First-principles data

rhombohedral K3Ag3ZnF8 (R-3m) by HSE => calculated VBM–CBM gap 3.9 eV
orthorhombic CsAcCdTe3 (Cmcm) by r2SCAN+rVV10 => principal EFG component V_zz at the Ac site 8.22 ×10²¹ V/m², quadrupole asymmetry parameter for actinium 0.26
stannite Cu2ZnGeSe4, under biaxial strain of -1% in the (100) plane by SCAN => volume per atom 21 Å³/atom [experiment: unstrained Cu2ZnGeSe4 (I-42m): volume = 21.73 Å³/atom (diffraction)]
beta-TeO2 (Pbca), (010) surface, ending in O over Te, O and O by r2SCAN+rVV10 => half the trace of the surface stress tensor (tensile positive) -0.1 N/m
Pd3Cu (I4/mmm) by HSE => DOS within ~0.2 eV of E_F 0.728 states/eV per atom, average Fermi velocity 4.065 10⁵ m/s
CaCePt2As2 (P-3m1) by r²SCAN => 400–700 nm absorption cross section per volume of a sphere in water in the small-particle limit 18 μm²/μm³, 700–1350 nm absorption cross section per volume of a sphere in water in the small-particle limit 6.6 μm²/μm³
tetragonal Ag16ScGa7Al8S32 (I-4) by r2SCANh => calculated VBM–CBM gap 2.8 eV
cubic Zr6PdZn (Pm-3) by GGA-PBEsol => net spin moment 0.0 μB per atom
tetragonal Cu3AsTe4 (I-42m), +2% axial strain along [100] at fixed cross-section by HSE => DOS within ~0.2 eV of E_F 0.148 states/eV per atom
monoclinic Y5Ta2O12 (C2/m) by r²SCAN => shear modulus 73.7 GPa, modulus of elasticity 192 GPa, Poisson's ratio (μ) 0.31, ρ 6.51 g cm⁻³, B 164 GPa, universal anisotropy 0.23
TiO2-B, point defect Ga_Ti, 4i site at (0.19, 0, 0.78), under the growth conditions most favorable for the defect by r2SCAN with HSE06 band edges (remark: further charges may be stable) => defect formation energy with E_F halfway between the VBM and CBM 0.78 eV
Lu5Ir3 (P63/mcm) by r²SCAN (remark: metallic, and in good metals electrons carry most of the heat) => bulk/shear modulus ratio 2.82, v_l 3.32 km s⁻¹, shear-wave speed c_s 1.63 km s⁻¹, v_m 1.83 km s⁻¹, characteristic Debye temperature Θ 196 K, minimum lattice thermal conductivity κ_min 0.47 W/m·K
K2Se2O5 (P1) by r2SCAN shifted to the HSE06 gap => direct optical absorption onset E_onset at 1 μm⁻¹ 5.17 eV, calculated E_onset − E_g 0.30 eV, direct optical absorption onset E_onset at 10 μm⁻¹ 5.19 eV, direct optical absorption coefficient α at λ = 589 nm 0.00 per μm, ideal solar cell efficiency η (thickness L = 0.5 μm, direct absorption) 0.0 %
NaMnVO4 (Pnma) by r2SCAN+U => phonon cut-off frequency ν_max 920 cm-1, highest longitudinal-optic mode frequency at the Brillouin zone centre 920 cm-1, DOS-weighted average phonon frequency ω_av 348 cm-1, equivalent Debye temperature for the first phonon frequency moment 668 K, width of the widest forbidden frequency range between phonon bands 273 cm-1, vibrational zero-point energy 64.8 meV atom⁻¹
Pd2P2O7 (C2/c), at 600 K by r²SCAN => force from third-order IFCs as % of that from second-order IFCs at classical thermal displacements 18, Γ_4ph as a percentage of Γ_total for heat-carrying phonons 41, coherence contribution to lattice thermal conductivity in percent 17
monoclinic Ca2NbWO6 (P21/c), at T = 300 K by r2SCAN+U => frequency ω at which the normalized cumulative κ_L of 100 nm grains reaches 50% 81 cm-1, frequency ω at which the normalized cumulative κ_L of 100 nm grains reaches 90% 242 cm-1